- tetragonal PTe (I4/mmm): r2SCAN (remark: without LO-TO splitting) highest Γ-point phonon frequency 383 cm⁻¹
- α-CuInSe2, (110) plane strained biaxially by +0.8%: r2SCAN (remark: without LO-TO splitting) highest Γ-point phonon frequency 208 cm⁻¹ [experimental value: unstrained CuInSe2 (I-42d): highest zone-centre phonon = 212 cm⁻¹ (unpolarised far-infrared reflectivity)]
- orthorhombic KNa2AuO2 (Pnnm): r2SCAN (remark: without LO-TO splitting) highest Γ-point phonon frequency 612 cm⁻¹
- monoclinic Sn4TeSe2S (P2/m): r2SCAN+rVV10 (remark: has imaginary modes; without LO-TO splitting) highest Γ-point phonon frequency 160 cm⁻¹